Ca2SiO4 (Pnma, 28 atoms per cell, diffraction) | measured | volume of the unit cell 392.6 Å³
Cu (Fm-3m, 4 atoms per cell, diffraction) | measured | volume of the unit cell 47.32 Å³